Compound & Symmetry & Theory & Result & observed \\
\hline
C$_{16}$H$_{20}$NiO$_{10}$ & No. 2 & r²SCAN+rVV10 & shear modulus 10.8 GPa; Young's modulus 28.4 GPa; Poisson ratio 0.31; density 1.81 g/cm³; hydrostatic bulk modulus 18.5 GPa; universal anisotropy index 7.0 & - \\
Ca$_{4}$Rh$_{2}$Zn$_{3}$ & No. 12 & r2SCAN & shear modulus 21.5 GPa; Young's modulus 55.7 GPa; Poisson ratio 0.29; density 4.46 g/cm³; hydrostatic bulk modulus 43.7 GPa; universal anisotropy index 0.69 & - \\
Ni$_{7}$GaSb$_{2}$As$_{2}$ & No. 139 & r2SCAN & shear modulus 56.4 GPa; Young's modulus 147 GPa; Poisson ratio 0.31; density 7.98 g/cm³; hydrostatic bulk modulus 128 GPa; universal anisotropy index 0.36 & - \\
Bi2InGaO6 & P21/c & r2SCAN & shear modulus 62.5 GPa; Young's modulus 166 GPa; Poisson ratio 0.33; density 9.13 g/cm³; hydrostatic bulk modulus 160 GPa; universal anisotropy index 0.20 & - \\
SrMoO$_{3}$(HAsO$_{4}$)·H$_{2}$O & No. 15 & r2SCAN & shear modulus 11.7 GPa; Young's modulus 32.3 GPa; Poisson ratio 0.37; density 3.79 g/cm³; hydrostatic bulk modulus 41.4 GPa; universal anisotropy index 13 & - \\
C14 TaFe$_{2}$ & - & r2SCAN & shear modulus 103 GPa; Young's modulus 263 GPa; Poisson ratio 0.27; density 12 g/cm³; hydrostatic bulk modulus 194 GPa; universal anisotropy index 0.17 & Young's modulus 282 GPa (nanoindentation) \\
SrIrCuAl$_{5}$ & No. 44 & r2SCAN & shear modulus 57.0 GPa; Young's modulus 140 GPa; Poisson ratio 0.22; density 5.41 g/cm³; hydrostatic bulk modulus 83.5 GPa; universal anisotropy index 0.14 & - \\
Sc$_{3}$Au$_{2}$Al$_{4}$ & No. 12 & r2SCAN & shear modulus 55.6 GPa; Young's modulus 139 GPa; Poisson ratio 0.25; density 6.37 g/cm³; hydrostatic bulk modulus 83.8 GPa; universal anisotropy index 0.92 & - \\
CaHfWO6 & P-31c & r2SCAN & shear modulus 54.1 GPa; Young's modulus 140 GPa; Poisson ratio 0.29; density 6.88 g/cm³; hydrostatic bulk modulus 94.6 GPa; universal anisotropy index 1.0 & - \\
NaHF$_{2}$ & No. 166 & r2SCAN & shear modulus 10 GPa; Young's modulus 28 GPa & - \\
YScZn & P4/nmm & r2SCAN & shear modulus 30.3 GPa; Young's modulus 78.0 GPa; Poisson ratio 0.29; density 4.61 g/cm³; hydrostatic bulk modulus 60.1 GPa; universal anisotropy index 0.45 & - \\
Ba$_{4}$N$_{2}$Cl & No. 166 & r²SCAN+rVV10 & shear modulus 6 GPa; Young's modulus 18 GPa & - \\
Sc2(CN2)3 & R-3c & r2SCAN & shear modulus 32 GPa; Young's modulus 85 GPa & - \\
Mo$_{2}$Ga$_{2}$C & No. 194 & r2SCAN & shear modulus 94 GPa; Young's modulus 237 GPa & - \\
Na2PdO3 & C2/m & r2SCAN & shear modulus 63.1 GPa; Young's modulus 158 GPa; Poisson ratio 0.25; density 5.04 g/cm³; hydrostatic bulk modulus 106 GPa; universal anisotropy index 0.49 & Na2PdO3 (hexagonal, α-NaFeO2 type, R-3m): density 4.92 g/cm³ (X-ray density, X-ray diffraction) \\
Sn$_{4}$BiSb$_{5}$ & No. 139 & r²SCAN+rVV10 & shear modulus 31.2 GPa; Young's modulus 79.8 GPa; Poisson ratio 0.28; density 7.38 g/cm³; hydrostatic bulk modulus 60.0 GPa; universal anisotropy index 1.8 & - \\
NdIrSi & No. 198 & r2SCAN & shear modulus 20.1 GPa; Young's modulus 57.3 GPa; Poisson ratio 0.43; density 9.54 g/cm³; hydrostatic bulk modulus 130 GPa; universal anisotropy index 2.7 & - \\
Mg5Ag5Zn2 & R-3m & r2SCAN & shear modulus 25.5 GPa; Young's modulus 68.3 GPa; Poisson ratio 0.34; density 6.05 g/cm³; hydrostatic bulk modulus 70.2 GPa; universal anisotropy index 1.9 & - \\
CoNi4Cu11 & R-3m & r2SCAN & shear modulus 70 GPa; Young's modulus 187 GPa & - \\
HfZr5C4 & C2/m & r2SCAN & shear modulus 105 GPa; Young's modulus 259 GPa; Poisson ratio 0.24; density 7.30 g/cm³; hydrostatic bulk modulus 164 GPa; universal anisotropy index 0.19 & - \\
Ti3Rh5 & Pbam & r2SCAN & shear modulus 76 GPa; Young's modulus 204 GPa & - \\
Ta3V4Sn & P4/mmm & r2SCAN & shear modulus 75.0 GPa; Young's modulus 196 GPa; Poisson ratio 0.31; density 11.1 g/cm³; hydrostatic bulk modulus 170 GPa; universal anisotropy index 0.13 & - \\
Cu$_{2}$GeTe$_{2}$S & No. 44 & r2SCAN & shear modulus 26.0 GPa; Young's modulus 68.4 GPa; Poisson ratio 0.31; density 5.67 g/cm³; hydrostatic bulk modulus 61.1 GPa; universal anisotropy index 0.97 & - \\
LiNiN & No. 26 & r2SCAN & shear modulus 33.3 GPa; Young's modulus 85.7 GPa; Poisson ratio 0.29; density 3.46 g/cm³; hydrostatic bulk modulus 34.4 GPa; universal anisotropy index 25 & - \\